Task: estimate the r²SCAN+U result for Sr$_{2}$FeSbO$_{6}$ (#65).
Answer: calculated smallest direct gap 2.74 eV

Task: estimate the PBEsol result for BInN$_{2}$ (#122) (remark: doubtful).
Answer: orientationally averaged effective hole mass (harmonic average) 0.877 m0

Q: What does isotropic Eliashberg theory in PBEsol give for ScTiBe2Ge2 (P63/mmc)?
A: The T$_{c}$ (isotropic Migdal–Eliashberg) is 0.0 K.

Q: What does r²SCAN give for ZrIr$_{2}$Cu (#123)?
A: The ρ$_{calc}$ is 14.89 g/cm³, the energy above the convex hull of competing phases is 52 meV per atom, the atomisation energy per atom is 6.55 eV atom⁻¹ and the total density of states (TDOS) at E$_{F}$ is 0.81 per eV per atom.

Task: estimate the a learned potential, quasi-harmonic to first order, on a structure that the potential relaxed and DFT didn't result for TiNiGe (Pnma).
Answer: mean linear thermal expansivity at 300 K calculated with a machine-learned force field (MLFF) 9.6 ppm/K, average coefficient of linear thermal expansion between 300 and 1000 K from a machine-learned interatomic potential 10.3 ppm/K, Grüneisen γ (300 K, ML potential) 1.69, constant-volume temperature derivative of pressure at 300 K from a machine-learned force field 4.62 MPa/K, linear thermal expansion coefficient along the a axis at 300 K from a machine-learning potential 7.5 ppm/K and α$_{b}$ (300 K, MLIP) 13.2 ppm/K

Task: estimate the PBEsol result for 2H-Si.
Answer: B$_{0}$ 94 GPa
As measured, Si (diamond, Fd-3m) has a bulk modulus of 99 GPa.

Q: What does HSE (33% exact exchange) defect energies in mass action give for GaP–AlP alloy (20% AlP) doped with Be to 10^17.72 cm⁻³, grown at 1000 °C, anion share 0.45 and a hydrogen partial pressure of 10^−1 bar, with a post-growth anneal at 550 °C?
A: The log₁₀ of the valence-band hole concentration in cm⁻³ is 17.64 and the log₁₀(compensating charge density/cm⁻³) is 12.75.

Q: What does HSE06@PBE give for antifluorite Na2Se (Fm-3m) (at 0.5 GPa)?
A: The calculated E$_{g}$^dir is 3.021 eV.

Q: What does r²SCAN+rVV10 give for Cs$_{2}$LiVF$_{6}$ (#139)?
A: The B$_{0}$ is 43 GPa.

Q: What does r²SCAN give for Na2TlBiSe4 (R-3m)?
A: The static dielectric constant is 33.5.

Task: estimate the PBE+D3(BJ) result for 2H-SnS2 (P-3m1) (-0.75% uniaxial strain along [1-100]).
Answer: B$_{0}$ 37 GPa
Measurements on unstrained SnS2 (P-3m1) find a bulk modulus of 27.9 GPa.

Q: What does r²SCAN give for Na$_{3}$Bi$_{2}$(PO$_{4}$)$_{3}$ (#176)?
A: The magnetic moment per atom is 0.00 μB per atom.

Task: estimate the r²SCAN+rVV10, from the optical spectrum result for Ca$_{2}$GaGeN$_{2}$ (#99).
Answer: intraband plasma frequency 4.94 eV

Q: What does r²SCAN give for NaAgSe (#29)?
A: The ρ$_{calc}$ is 4.81 g/cm³, the energy above the convex hull of competing phases is 79 meV per atom and the atomisation energy per atom is 2.83 eV atom⁻¹.

Task: estimate the PBEsol result for Al$_{3}$Ag (#123).
Answer: (ρλ)_avg over directions 7.485 10⁻¹⁶ Ω m², ρλ perpendicular to the c-axis 6.593 10⁻¹⁶ Ω m², c-axis resistivity–mean free path product 10.26 10⁻¹⁶ Ω m², Poisson's ratio from the Hill-averaged bulk and shear moduli 0.300, isotropic aggregate V$_{P}$ 5.587 km s⁻¹ and v$_{t}$ (polycrystal) 2.987 km s⁻¹

Q: What does SevenNet-l3i5 (machine-learned potential) give for ordered Cd$_{1.5}$Mg$_{0.5}$SnO$_{4}$ (#6)?
A: The B$_{0}$ is 135 GPa.

Q: What does r²SCAN+U give for Mn$_{2}$HF$_{3}$ (#38)?
A: The magnetic moment per atom is 0.00 μB per atom.

Task: estimate the PBEsol result for Mg$_{3}$NF$_{3}$ (#221).
Answer: average volume per atom 10.7 Å^3/atom
When it is measured, the volume is 10.71 Å³/atom (diffraction).

Q: What does PBEsol give for ScTa2B4C (R-3m)?
A: The E$_{form}$ is -0.85 eV atom⁻¹.

Task: estimate the r²SCAN result for CoZn (#123).
Answer: max. atomic moment 1.49 μB, μ$_{0M}$ 0.67 T, unsigned degree of spin polarisation at E$_{F}$ 1 % and E(lowest non-FM order) − E(FM) 27 meV per magnetic atom

Task: estimate the PBEsol result for TaNb$_{2}$B$_{6}$ (#166) (remark: doubtful).
Answer: DOS within ~0.4 eV of E$_{F}$ 0.317 states/eV per atom

Q: What does r²SCAN give for Nb$_{5}$Si$_{3}$ (#140)?
A: The ρ$_{calc}$ is 7.07 g/cm³, the energy above the convex hull of competing phases is -61 meV per atom, the atomisation energy per atom is 6.51 eV atom⁻¹ and the total density of states (TDOS) at E$_{F}$ is 0.37 per eV per atom.
Measurements on Nb5Si3 (I4/mcm) find a density of 7.16 g/cm³.

Q: What does PBEsol give for TiWAlC (#187) (remark: doubtful: the k-mesh, or the interpolation on it, may be too coarse)?
A: The EPC constant λ is 0.478.

Task: estimate the MACE-MPA-0 (machine-learned potential) result for ordered ZnS$_{0.5}$Te$_{0.5}$ (#115) (under biaxial strain of +3% in the (001) plane, other dimensions fixed).
Answer: elastic strain energy 13.93 meV per atom and ⟨σ$_{∥}$⟩ (tension positive) 2.812 GPa